Simulation summary

## Li2O (space group Fm-3m), +1.6% biaxial strain in the (110) plane
DFT-LDA results
average volume per atom: 8.0 Å3/atom
lab value: unstrained Li2O (Fm-3m): volume = 8.22 Å³/atom (diffraction)

## SrGdAuSe3 (space group Cmcm)
r2SCAN+rVV10 results
effective mass of holes in the a direction: 0.33 m_0
c-axis hole effective mass: 1.1 m_0
hole effective mass along b: 1.6 m_0